First-principles data

Task: estimate the r2SCAN result for Nb3Au (Pm-3n) (+1% biaxial strain in the (110) plane, other dimensions held).
Answer: lowest optical phonon at the zone centre (negative if imaginary) 74.62 cm⁻¹

Task: estimate the PET-OMAD-S (machine-learned potential) result for Au4Ga3Bi3 (P3m1).
Answer: lowest optical phonon at the zone centre (negative if imaginary) 13.87 cm⁻¹

Q: What does r2SCAN give for SrCa$_{3}$O$_{4}$ (Pm$\bar{3}$m, cubic) (biaxial ε$_{∥}$ = +3%, (001) plane)?
A: The lowest optical phonon at the zone centre (negative if imaginary) is 120.1 cm⁻¹, the mean electronic relative permittivity is 3.511, the long-wavelength refractive index (mean over directions) is 1.874 and the birefringence (extraordinary less ordinary index) is 0.009.

Task: estimate the r2SCAN result for 2H-CuAlO$_{2}$ (P6$_{3}$/mmc, hexagonal) (uniaxial strain ε = -4.5% along [1$\bar{1}$00]).
Answer: lowest optical phonon at the zone centre (negative if imaginary) 75.62 cm⁻¹, mean lattice thermal conductivity at 300 K 73.61 W/(m K), lattice thermal conductivity across the c axis at 300 K 68.00 W/(m K), lattice thermal conductivity along the c axis at 300 K 84.83 W/(m K) and mean lattice thermal conductivity at 300 K with a single isotope of each element 74.92 W/(m K)
As measured, unstrained CuAlO2 (delafossite, R-3m) has a thermal conductivity of 3.5 W/(m K) (298 K) and a thermal conductivity of 3.5 W/(m K) (298 K, bulk material).

Q: What does HSE06 give for BaPt$_{2}$Li$_{4}$ (I4/mmm, tetragonal)?
A: The lowest optical phonon at the zone centre (negative if imaginary) is 35.24 cm⁻¹.

Task: estimate the HSE06 result for FeNi$_{2}$Te$_{4}$ (C2/m, monoclinic) (biaxial ε$_{∥}$ = +3%, (001) plane).
Answer: lowest optical phonon at the zone centre (negative if imaginary) 28.59 cm⁻¹

Q: What does HSE06 give for Ca2MgCrO6 (I4/m)?
A: The lowest optical phonon at the zone centre (negative if imaginary) is -86.23 cm⁻¹.

Q: What does PBEsol give for Mg$_{2}$STe (P3m1, trigonal) (uniaxial strain ε = -2% along [0001])?
A: The lowest optical phonon at the zone centre (negative if imaginary) is 27.82 cm⁻¹.

Q: What does MACE-MPA-0 (machine-learned potential) give for LaRhPt (Imma, orthorhombic)?
A: The lowest optical phonon at the zone centre (negative if imaginary) is 61.24 cm⁻¹.

Task: estimate the EAM (force field) result for WTa$_{2}$Al (P4$_{2}$/mmc, tetragonal).
Answer: lowest optical phonon at the zone centre (negative if imaginary) 79.94 cm⁻¹

Q: What does r2SCAN give for CaO (applied [110]–[001] shear of +1.8%)?
A: The lowest optical phonon at the zone centre (negative if imaginary) is 282.6 cm⁻¹, the mean electronic relative permittivity is 3.523 and the long-wavelength refractive index (mean over directions) is 1.877.
As measured, unstrained CaO (Fm-3m) has an electronic permittivity of 3.27. As measured, unstrained CaO (cubic, Fm-3m) has a refractive index of 1.838 (at 589 nm, 298 K).

Q: What does PBEsol give for LuGa$_{3}$Al$_{2}$ (P$\bar{3}$m1, trigonal)?
A: The lowest optical phonon at the zone centre (negative if imaginary) is 75.06 cm⁻¹, the resistivity from phonons at 300 K (in the basal plane) is 13.62 μΩ cm, the resistivity from phonons at 300 K (along c) is 24.48 μΩ cm, the electron-phonon coupling constant λ is 0.317 and the electrons' mean free path at 300 K is 14.53 nm.